Calculated properties

Task: estimate the r²SCAN result for CaCoPt2Si2 (space group Cmmm, orthorhombic).
Answer: interband contribution to ε2 at 3 eV 9.6 and interband contribution to ε2 at 5 eV 5.8

Q: What does G0W0@r²SCAN give for CsPO3 (space group Pnma, orthorhombic) (start: r²SCAN)?
A: The smallest direct quasiparticle gap from G0W0 on top of r2SCAN is 8.49 eV and the Eg,dir − Eg (G0W0 on r2SCAN) is 0.06 eV.

Task: estimate the r²SCAN result for TiTaC2 (space group R-3m, rhombohedral).
Answer: resistivity × MFP, worst axis 9.96 ×10⁻¹⁶ Ω m²

Task: estimate the r²SCAN with HSE06 band edges result for H vacancy in Ba(OH)Br (space group Pnma) (in the growth that favours it most).
Answer: ΔEf(q = +1) with the Fermi energy at the VBM 0.53 eV, ΔEf(q = 0) with the Fermi energy at the VBM 1.30 eV and ΔEf(q = -1) with the Fermi energy at the VBM 3.51 eV

Task: estimate the r²SCAN with HSE06 band edges result for Si incorporated on the N sublattice (SiN) in wurtzite-derived Mg2PN3 (8b position, fractional coordinates 0.14, 0.2, 0.55, optimal growth conditions for forming the defect).
Answer: ΔEf(q = +3) with the Fermi energy at the VBM 4.18 eV, ΔEf(q = +2) with the Fermi energy at the VBM 4.69 eV, ΔEf(q = +1) with the Fermi energy at the VBM 5.95 eV, ΔEf(q = 0) with the Fermi energy at the VBM 7.43 eV and ΔEf(q = -1) with the Fermi energy at the VBM 9.99 eV

Task: estimate the BEEF-vdW result for Cd12Ge17B8O58 (space group P-4, tetragonal).
Answer: lattice constant a 15.215 Å and c 4.781 Å
Experiment gives Cd12Ge17B8O58 (P-4) a = 14.928, c = 4.697 Å (293 K, diffraction).

Q: What does r²SCAN give for Zr4O5N2 (space group P1)?
A: The ΔHf is -3.1 eV/atom.

Task: estimate the r²SCAN+rVV10 result for the BAs (110) [F-43m]/InGaZnO4 (11-20) [R3m] interface.
Answer: W_sep 1.54 J m⁻², shortest film–substrate distance 1.37 Å and interfacial dipole energy 0.79 eV

Task: estimate the r²SCAN result for VMn2Pd9 (space group P4/mmm, tetragonal).
Answer: Vzz(V) -1.21 ×10²¹ V/m², V quadrupolar asymmetry parameter ηQ 0.00, magnitude of CQ(V) 1.52 MHz, highest-frequency V NQR line 0.327 MHz, Vzz(Mn) 0.27 ×10²¹ V/m² and Mn quadrupolar asymmetry parameter ηQ 0.00

Task: estimate the r²SCAN result for GaAl2P2Sb (space group I-4m2, tetragonal) (pressurized to 2 GPa).
Answer: cell volume per atom 23 Å³ per atom

Task: estimate the r²SCAN+SOC result for HfFe4Ag (space group F-43m).
Answer: spin-only magnetisation 1.25 T

Q: What does r²SCAN+U give for BaFe3(CO3)4 (space group R3, rhombohedral)?
A: The elastic modulus c15 is 9.5 GPa.

Task: estimate the PET-OMat-S (machine-learned potential) result for Ni5PtCo2 (space group I4/mmm, tetragonal).
Answer: transverse acoustic velocity vT in polycrystalline form 2.985 km s⁻¹ and ΘD (elastic) 438.4 K

Q: What does r²SCAN give for Na3MgP (space group P4/nmm)?
A: The cell volume per atom is 28 Å³ per atom.

Task: estimate the r²SCAN result for a Ni2ZrAl(110) slab (space group Fm-3m, cubic) (Ni2ZrAl-terminated, with Ni2ZrAl beneath).
Answer: average surface stress (fxx + fyy)/2 (positive in tension) 3.7 N/m

Q: What does r²SCAN give for Sr3MgPtO6 (space group R-3c)?
A: The rms displacement of Sr along c at 298 K is 0.076 Å, the rms displacement of Sr perpendicular to c at 298 K is 0.073 Å, the rms displacement of Mg along c at 298 K is 0.069 Å, the rms displacement of Mg perpendicular to c at 298 K is 0.080 Å, the rms displacement of Pt along c at 298 K is 0.051 Å and the rms displacement of Pt perpendicular to c at 298 K is 0.054 Å.

Task: estimate the r²SCAN+rVV10 result for RbNiUTe3 (space group P21/m, monoclinic).
Answer: spin polarization at the Fermi level 58 %

Q: What does DD-RSH-CAM give for Cl incorporated on the Se sublattice (ClSe) (site 3 of 7) in InGa7TeSe7 (space group P3m1, trigonal) (1/21 substitution)?
A: The theoretical HOMO-LUMO gap is 0.000 eV and the largest single-site spin moment (m_max) is 0.073 μB.

Q: What does r²SCAN give for an antiperovskite Mn3CuN(310) slab (space group Pm-3m, cubic)?
A: The surface energy σ is 1.7 J m⁻².

Task: estimate the r²SCAN result for Sr4IrGa3 (space group Pmm2, orthorhombic).
Answer: interband contribution to ε2 at 3 eV 7.6 and interband contribution to ε2 at 5 eV 4.1

Task: estimate the r²SCAN result for Y5O4(SeO3)2Br3 (space group C2/m, monoclinic).
Answer: Vzz(Se) -36.0 ×10²¹ V/m² and Se quadrupolar asymmetry parameter ηQ 0.11

Task: estimate the PBEsol+DMFT result for a slab cut parallel to the (110) plane of Ti2CO (thickness ≈ 8 Å, Ni substituted for the outermost Ti).
Answer: max. long-lived d moment (PM state) 0.123 μB, largest instantaneous d-shell magnetic moment 1.450 μB and m*/m_band 1.249

Q: What does r²SCAN give for La4Ni2Zn3 (space group P2/m, monoclinic)?
A: The elastic modulus c46 is -3.9 GPa.

Task: estimate the r²SCAN+rVV10 result for the GaN (110) [F-43m]/CdO (100) [Fm-3m] interface.
Answer: W_sep 1.12 J m⁻², shortest film–substrate distance 2.01 Å and interfacial dipole energy 1.31 eV

Task: estimate the r²SCAN result for Pd7P2Te (space group I4/mmm, tetragonal).
Answer: ⟨V_Bader⟩(Pd) 16.2 Å^3, ⟨V_Bader⟩(P) 12.8 Å^3 and ⟨V_Bader⟩(Te) 20.4 Å^3

Q: What does r²SCAN+rVV10 give for the TaBO4 (100) [I41/amd]/HfO2 (111) [Fm-3m] interface?
A: The W_sep is 1.41 J m⁻², the shortest film–substrate distance is 1.92 Å and the interfacial dipole energy is 1.31 eV.

Q: What does WC give for Ta3Ni (space group Pm-3n, cubic)?
A: The near-Fermi-level density of states (DOS, window half-width ≈ 0.4 eV) is 1.025 states/eV per atom.

Task: estimate the r²SCAN result for Ti2VB6 (space group P6/mmm, hexagonal).
Answer: optical reflectivity R at 450 nm 51 %, optical reflectivity R at 550 nm 56 %, optical reflectivity R at 633 nm 59 % and optical reflectivity R at 650 nm 58 %

Q: What does r²SCAN+SOC give for Ba3SbBO3 (space group P63/mmc, hexagonal)?
A: The Seebeck coefficient along a at zero doping and T = 900 K is -670 μV/K.

Task: estimate the vdW-DF3-opt2 result for L12 VRh3.
Answer: theoretical band-gap energy 0.0 eV

Q: What does r²SCAN give for Fr4TcO5 (space group I4, tetragonal)?
A: The magnetization is 0.047 T.

Q: What does r²SCAN give for Al2WO6 (space group P-31m, trigonal)?
A: The single-axis rms displacement u_rms (Al, 298 K) is 0.056 Å, the single-axis rms displacement u_rms (W, 298 K) is 0.041 Å and the single-axis rms displacement u_rms (O, 298 K) is 0.059 Å.